Compound & Space group & System & Functional & Remark & Result & experiment \\
\hline
Bi₂Mg₆Rh & Immm & - & r2SCAN+rVV10 & - & DOS at the Fermi level (SOC included) 0.25 per eV per atom & - \\
CaMgO₁₂Pb₂Te₂(0001) surface & P-3 & against: water & r2SCAN+rVV10 & - & depth of the valence band maximum below the vacuum level in semilocal DFT 9.25 eV; semilocal electron affinity χ = E_vac − E_C 7.22 eV & - \\
Cu₂MoSe₄ & P-42m & Moᵢ center, optimal growth conditions for forming the defect & r2SCAN+rVV10 with HSE06 band edges & - & formation energy with the Fermi level at midgap 3.90 eV & - \\
Ag₂CrF₈ & P-1 & - & DFT-r2SCAN & - & E_above_hull 55 meV atom⁻¹; atomisation energy per atom 3.40 eV/atom; ρ 4.99 g/cc & - \\
BiNiO3 & R3 & at 600 K & r2SCAN+U & - & κ_L ∥ a (within one 100 nm grain) 2.1 W/(m·K); phonon thermal conductivity in the b direction inside one 100 nm grain 2.1 W/(m·K); phonon thermal conductivity in the c direction inside one 100 nm grain 1.9 W/(m·K) & - \\
Ba₃H₂O₅Sc₂ & I4/mmm & calculated at 600 K & DFT-r2SCAN & - & a-axis phonon thermal conductivity κ_ph 3.7 W/(m·K); lattice thermal conductivity along the b axis 3.7 W/(m·K); c-axis lattice thermal conductivity 1.6 W/(m·K) & - \\
GeRb₂Se₃ & C2/m & - & r2SCAN+rVV10 & - & zz component of the Ge electric-field-gradient tensor in its principal axis system -8.04 ×10²¹ V/m²; (V_xx − V_yy)/V_zz at the Ge site 0.72; modulus of the germanium nuclear quadrupole coupling e²Qq/h 38.1 MHz; highest zero-field quadrupole resonance frequency of the Ge nuclei 6.07 MHz & - \\
ZnTe/Cd₀.₇₅Mg₀.₂₅Se heterostructure (substrate: Hg₀.₆₂₅Cd₀.₃₇₅Se(001)) & - & - & HSE06+SOC & - & CBM of Cd₀.₇₅Mg₀.₂₅Se relative to ZnTe -1.06 eV; VBM of ZnTe relative to Cd₀.₇₅Mg₀.₂₅Se 0.944 eV; calculated band gap E_g of ZnTe 1.92 eV; calculated band gap E_g of Cd₀.₇₅Mg₀.₂₅Se 1.80 eV & - \\
L12 Cu₃Pd & - & uniaxial ε_[111] = -3%, ε_⊥ = 0 & vdW-DF2 & - & calculated bandgap energy 0.00 eV & unstrained Cu3Pd (Fm-3m): band gap = 0 eV (a metal, no gap) \\
hexagonal antiperovskite Ba₃BiN(10-11) surface & - & half a layer of N termination above 2 Ba, from the bulk band edges & DFT-HSE06 & - & E_vac − E_CBM 1.11 eV & - \\
AsSeTe & Pm & - & optB86b-vdW & - & volume 29.4 Å³/atom & - \\
AgInSTe & I2₁2₁2₁ & - & r2SCAN+rVV10 & - & E_above_hull 44 meV atom⁻¹; atomisation energy per atom 3.26 eV/atom; ρ 5.59 g/cc; ΔH_f (incl. SOC) -0.409 eV/atom & - \\
GaNiSn & F-43m & - & DFT-r2SCAN & metallic, and in good metals electrons carry most of the heat & electronic thermal conductivity from the Wiedemann–Franz law at 300 K 100 W/(m·K); ratio of bulk to shear moduli (K/G) 2.35; longitudinal sound velocity v_L 4.64 km s⁻¹; transverse speed of sound 2.42 km s⁻¹; v_m 2.71 km s⁻¹; Debye temp. 312 K; κ_min 0.79 W/(m·K) & - \\
BiFeO₃ & C2/m & - & r2SCAN+U shifted to the HSE06 gap & - & RI at 589 nm (9° from the c axis) 2.55; b-axis refractive index at 589 nm 2.58; refractive index nearly perpendicular to (100) at a wavelength of 589 nm 2.67 & BiFeO3 (rhombohedral 3m perovskite, R3c): refractive index = 2.836 (film, 47 nm, at 800 nm, in the basal plane, spectroscopic ellipsometry) \\
LaPdSi₂ & Cmcm & - & CHGNet 0.3.0 (machine-learned potential) & - & volume 19.8 Å³/atom & - \\
Al₂CoFeIr₂V₂ & P-4m2 & - & DFT-r2SCAN & - & interband ε_2 at 0.5 eV 36; interband ε_2 at 0.75 eV 36; interband ε_2 at 1 eV 34; interband ε_2 at 1.25 eV 27; interband ε_2 at 1.5 eV 25; interband ε_2 at 2 eV 20 & - \\
Ni₂Sc & Fd-3m & - & DFT-r2SCAN & doubtful: the average over energy may be far from the value at the Fermi level itself, and can even change the other way & density of states N(E) averaged over approximately E_F ± 0.4 eV 0.766 states/eV per atom & - \\
AuInSn & Pnma & - & DFT-r2SCAN & - & absorption cross section per unit volume of a small sphere in water from 400 to 700 nm 11 μm²/μm³; absorption cross section per unit volume of a small sphere in water from 700 to 1350 nm 3.4 μm²/μm³ & - \\
BiFeO₉Se₃ & P2₁2₁2₁ & - & r2SCAN+U & - & E_above_hull 0.0 meV atom⁻¹; ρ 5.02 g/cc; ΔH_f (incl. SOC) -1.135 eV/atom & - \\
SrSn0.25Ti0.75O3/La0.5Bi0.5Ga0.75Sc0.25O3 on NdGaO3(001) & - & - & a dielectric-dependent hybrid+SOC & this method failed a lab check: barrier for electrons & CBM of La₀.₅Bi₀.₅Ga₀.₇₅Sc₀.₂₅O₃ relative to SrSn₀.₂₅Ti₀.₇₅O₃ 0.866 eV & - \\
Ag₂MgSe₄Sn & P-42m & - & DFT-PBEsol & without LO-TO splitting & highest-frequency Γ mode without LO–TO splitting 281 cm-1 & - \\
K4NaCuO2S & P4/mmm & - & r2SCAN+rVV10 & - & volume 24.7 Å³/atom & - \\
BiBrCdS₂ & C2/m & Fe_Cd center, 2a site, fractional coordinates 0, 0, 0, growth limit where the defect forms most readily & r2SCAN with HSE06 band edges & - & charge-state -2 formation energy (E_F at the VB maximum) 5.67 eV & - \\
non-crystalline Sn₀.₆₆Ga₀.₃₄Ox & - & - & r2SCAN+rVV10 & a learned potential made the glass; this method failed its lab check; its conductivities tend to be low & Allen–Feldman κ at 600 K 0.929 W/(m·K) & - \\